Computed values

Ag2InGaSe4 (I-4), holes in the valence band / r2SCAN + spin-orbit coupling (remark: The undoped crystal's own electrons and holes change the coefficient by 10 μV/K or more up to 10¹⁸ per cm³ at 600 K and up to 10¹⁹ at 900 K, and the second set's often at heavier doping and lower temperature too. Those values, of which some even have their sign reversed, hang on the gap, and on giving electrons and holes the same relaxation time. r2SCAN usually makes a gap too narrow. HSE06 gives these bands a gap of 1.15 eV) / thermoelectric power (TEP) at 600 K with doping of 1e+18 per cubic centimetre: 600 μV/K / thermoelectric power (TEP) at 600 K with doping of 1e+19 per cubic centimetre: 420 μV/K / thermoelectric power (TEP) at 600 K with doping of 1e+20 per cubic centimetre: 242 μV/K / thermoelectric power (TEP) at 600 K with doping of 1e+21 per cubic centimetre: 109 μV/K
LaPd2 (P6/mmm) / r2SCAN meta-GGA / real part of the dielectric constant at a wavelength of 633 nm: 12 / imaginary relative permittivity (2nk) at 633 nm: 20
TiOCl (Pmmn) / revPBE+D3, Reuss's bound, as under hydrostatic pressure / incompressibility: 35 GPa; vs experiment: bulk modulus = 31 GPa (orthorhombic layered oxyhalide, ambient-pressure phase, 300 K, synchrotron x-ray powder diffraction)
La3SbO7 (P-1) / r2SCAN meta-GGA / computed direct band gap: 3.89 eV / computed band gap in the presence of spin-orbit coupling: 3.81 eV
Pt(110) [Fm-3m] with a Ni2Ge(101) [Pnma] overlayer / r2SCAN+rVV10 / work of separation W_sep: 4.01 J/m^2 / minimum distance across the interface d_min: 2.44 Å / Φ(Ni2Ge) − Φ(Pt): -0.48 eV
IrS2 (Pnma), point defect F_{S}, Wyckoff 4c, x = 0.49, y = 0.25, z = 0.72 / r2SCAN with HSE06 band edges / zero-phonon line for hole capture in charge state 0: 0.79 eV / d_FC (hole capture, initial charge state 0): 0.11 eV / average phonon energy for hole capture in charge state 0: 32 meV / lower bound to the Huang-Rhys S factor for hole capture at a centre in charge state 0: 3.4 / ΔE_b (classical, nonradiative hole capture, q = 0): 1.10 eV / vertical emission energy for radiative hole capture by the 0 state: 0.69 eV
Hf3Al3N (Fd-3m) / r2SCAN meta-GGA / lowest E_f (antisite pair): 2.85 eV
YAlSn2 (P4/mmm), point defect Y_{Al} (q = 0), 32 atoms per supercell / r2SCAN meta-GGA / mean outward relaxation of the nearest neighbours around the defect: 0.070 Å / maximum host-atom displacement: 0.251 Å
K7O2BrCl2 (I4/mmm) / r2SCAN+rVV10 / zz component of the O electric-field-gradient tensor in its principal axis system: 0.76 ×10²¹ V/m² / O-site field-gradient asymmetry parameter: 0.00 / O quadrupolar coupling magnitude: 0.470 MHz / highest nuclear quadrupole resonance frequency of oxygen: 0.141 MHz / zz component of the Br electric-field-gradient tensor in its principal axis system: -1.28 ×10²¹ V/m² / Br-site field-gradient asymmetry parameter: 0.00
BaSnO3(100) [Pm-3m] with a RbLaSe2(10-14) [R-3m] overlayer / r2SCAN+rVV10 / work of separation W_sep: 0.990 J/m^2 / minimum distance across the interface d_min: 2.40 Å / interfacial dipole: -0.161 eV
Sr2AuP (Fm-3m) / HSE06 hybrid DFT / computed direct band gap: 1.34 eV
NaPH2 (C2/c) / r2SCAN meta-GGA / zz component of the Na electric-field-gradient tensor in its principal axis system: -0.61 ×10²¹ V/m² / Na-site field-gradient asymmetry parameter: 1 / Na quadrupolar coupling magnitude: 1.52 MHz / highest nuclear quadrupole resonance frequency of sodium: 0.880 MHz / zz component of the P electric-field-gradient tensor in its principal axis system: -11.5 ×10²¹ V/m² / P-site field-gradient asymmetry parameter: 0.82
BaScAu (P4/nmm) / r2SCAN meta-GGA / magnetic moment per atom: 0.00 μB per atom
Ta (Fm-3m) / r2SCAN meta-GGA / ρ: 16.13 g/cm^3 / crystal binding energy relative to isolated atoms: 7.71 eV atom⁻¹ / DOS at the Fermi level: 1.087 per eV per atom; vs experiment: Ta (Im-3m): density = 16600 kg/m³ (at STP), cohesive energy = 8.1 eV per atom (0 K)
ScGaAl2 (P4/mmm) / r2SCAN meta-GGA / scandium 3d occupation number per atom: 2.2 / scandium 3d band centre (filled states only, Fermi level at zero): -2.24 eV / gallium 4s occupation number per atom: 1.1 / gallium 4s band centre (filled states only, Fermi level at zero): -6.92 eV / gallium 4p occupation number per atom: 2.3 / gallium 4p band centre (filled states only, Fermi level at zero): -3.68 eV
ZrPt4 (Imma) / r2SCAN meta-GGA / distance between nearest platinum atoms: 2.64 Å / Zr–Pt nearest-neighbor distance: 2.78 Å
Sc4MnGa3 (R-3m) / r2SCAN meta-GGA / Curie transition temperature: 427 K / mean-field ordering temperature: 594 K / Curie–Weiss temperature: 594 K / magnon bandwidth: 146 meV
Zr3Sn2Se8 (C2/m), point defect Pr_{Sn}, growth conditions giving the lowest defect formation energy / r2SCAN+rVV10 with HSE06 band edges / defect formation energy ΔH_D,q (q = +1, E_F = E_V): -0.46 eV / defect formation energy ΔH_D,q (q = 0, E_F = E_V): 0.43 eV
Rb2TlVOF5 (I4mm) / r2SCAN+U / energy above the ground-state hull: 29 meV per atom / ρ: 4.84 g/cm^3 / E_form (SOC): -2.761 eV atom⁻¹
Ag2GaAlS4 (I-4), point defect Va_{S} / HSE06 hybrid DFT / trap level E_t − E_v (+2/0): 0.96 eV / trap depth E_c − E_t (+2/0): 1.75 eV / trap level E_t − E_v (0/−1): 2.21 eV / trap depth E_c − E_t (0/−1): 0.49 eV
Mn2CoNi9 (P4/mmm) / r2SCAN meta-GGA / magnetic moment per atom: 1.31 μB per atom
NbMnNi2 (P4/mmm) / r2SCAN meta-GGA / reflectivity at 450 nm: 59 % / reflectivity at 550 nm: 61 % / reflectivity at 633 nm: 60 % / reflectivity at 650 nm: 59 %
In7P2Sb5 (P1), point defect Ge_{Sb} (site 5 of 5), 1 out of 10 / r2SCAN meta-GGA / lattice parameter a: 4.438 Å / unit-cell parameter b: 7.758 Å / unit cell dimension c: 13.52 Å / average distance from the dopant site to its 4 nearest neighbors: 2.630 Å / change in average atomic volume: -1.660 %
C4H6K2MoO11 (P21) / r2SCAN+U+rVV10 / hole eff. mass (b direction): 25 m_e / effective hole mass parallel to a: 39 m_e
Tl3UCl6 (P21/c) / r2SCAN+U / energy above the ground-state hull: 31 meV per atom / ρ: 5.29 g/cm^3
FeZn3 (P63/mmc) / r2SCAN meta-GGA / ε_2^inter(3 eV): 18 / ε_2^inter(5 eV): 10
Pd3Cu2Au4 (C2/m) / r2SCAN meta-GGA / unscreened plasma energy of the conduction electrons: 6.03 eV / smallest eigenvalue of the unscreened plasma frequency tensor: 5.68 eV / plasmonic quality factor −ε_1/ε_2 at 633 nm: 0.51 / solar energy absorption of an opaque layer: 34 % / luminous transmittance of a 10 nm thick film: 30 % / width of the hyperbolic frequency range: 0.00 eV
HoAgS2 (P41212) / HSE06 hybrid DFT (remark: 4f levels left out) / computed direct band gap: 2.64 eV
Ag2PbO2 (C2/c) / DFT (PBEsol) / low-frequency dielectric constant: 13.5
hexagonal Pd2Ge, isolated Cu solute atom / r2SCAN meta-GGA (remark: it replaces Pd; with a chemical potential of -0.73 eV for the replaced atom) / ΔH_sol (elemental solute reference): 0.11 eV
BaRh3Zn2 (P6/mmm), -3.6% biaxial strain in the (0001) plane, other dimensions held / DFT (PBEsol) / strain-induced change in total energy: 45.78 meV per atom / half-trace of the in-plane stress tensor (compression negative): -12.19 GPa
Ge11RuSi12O48 (C2) / HSE06 hybrid DFT / computed bandgap energy: 3.01 eV